r2SCAN meta-GGA gives Al6Cu2NiPt (space group P3m1) a volume of 14.7 Å^3/atom. r2SCAN meta-GGA gives Sn4AuNi2 (space group R-3m) a volume of 19.7 Å^3/atom. HSE06 hybrid DFT gives Na2CaNb4O8 (space group Cmce) a volume of 11.6 Å^3/atom. optB86b-vdW predicts that Sm2O3 (space group C2/m) has a volume of 14.9 Å^3/atom. When it is measured, the volume is 14.97 Å³/atom (diffraction). SOGGA predicts that GaHg2Ag (space group R3m) has a volume of 19.3 Å^3/atom. DFT (PBE) gives orthorhombic SiSe2 a volume of 37.0 Å^3/atom. Experiment gives it a volume of 28.28 Å³/atom (diffraction). r2SCAN meta-GGA gives CaMgAgGa (space group F-43m) a volume of 21.2 Å^3/atom. r2SCAN meta-GGA predicts that MgSmSr2N3 (space group C2/m) has a volume of 19.6 Å^3/atom. r²SCAN+rVV10 gives Sr2ScGaO5 (space group Ima2) a volume of 14.1 Å^3/atom. r²SCAN+D3(BJ)-ATM gives VOBr (space group Pmmn) a volume of 18.1 Å^3/atom. When it is measured, the volume is 17.92 Å³/atom (diffraction). PET-OMAD-S (machine-learned potential) gives BeMgPN3 (space group Cm) a volume of 9.5 Å^3/atom. HSE06 hybrid DFT gives In4NP3 (space group P3m1) a volume of 23.0 Å^3/atom. r2SCAN meta-GGA gives Zr6Si2P (space group P-62m) a volume of 19.4 Å^3/atom. HSE06 hybrid DFT predicts that LiSeAsS (space group Cm) (biaxial ε_∥ = -1%, (100) plane) has a volume of 20.0 Å^3/atom. r2SCAN meta-GGA gives Al2CrS4 (space group Fd-3m) a volume of 18.3 Å^3/atom. r2SCAN meta-GGA gives CuF2 (space group Pa-3) a volume of 10.2 Å^3/atom. Experiment gives CuF2 (P21/c) a volume of 11.57 Å³/atom (diffraction). r²SCAN+rVV10 predicts that AuNiZrSi2 (space group I-4m2) has a volume of 15.1 Å^3/atom. r2SCAN meta-GGA gives CsTlTcF6 (space group P42nm) a volume of 22.2 Å^3/atom. r2SCAN meta-GGA gives Fe4WTi (space group F-43m) a volume of 12.9 Å^3/atom. r2SCAN meta-GGA gives In7Ag2Ca3 (space group R-3m) a volume of 25.2 Å^3/atom. PET-OMat-S (machine-learned potential) gives BiMgAu (space group R-3m) a volume of 25.6 Å^3/atom. PET-MAD-S 1.6 (machine-learned potential) predicts that Pb3SSeTe (space group P21/m) has a volume of 35.2 Å^3/atom. r²SCAN+rVV10 gives wolframite WNiO4 a volume of 10.5 Å^3/atom. Experiment gives WNiO4 (P2/c) a volume of 10.65 Å³/atom (diffraction). rev-vdW-DF2 predicts that A7 P (under uniaxial strain of -1% in the [1-100] direction) has a volume of 16.1 Å^3/atom. Experimentally, unstrained P (Cmce) has a volume of 19.03 Å³/atom (293 K, diffraction). r²SCAN+U gives Mo5FeMg4Sr10O30 (space group P-1) a volume of 12.3 Å^3/atom. DFT (PBEsol) predicts that InCu6Pt (space group P-6m2) has a volume of 12.9 Å^3/atom. HSE06 hybrid DFT gives AlMnO3 (space group Pnma) a volume of 9.7 Å^3/atom. r2SCAN meta-GGA predicts that LiAgIn2Se4 (space group I-4) (+1% biaxial strain in the (100) plane) has a volume of 27.4 Å^3/atom. r²SCAN+rVV10 gives ZnLaPO (space group P4/nmm) a volume of 17.9 Å^3/atom. r2SCAN meta-GGA gives PdTiHf2 (space group P4/mmm) a volume of 18.9 Å^3/atom. r²SCAN+rVV10 gives Rb2MnGeS4 (space group Fddd) a volume of 28.4 Å^3/atom. r2SCAN meta-GGA gives ScNiRh (space group Imma) a volume of 14.8 Å^3/atom.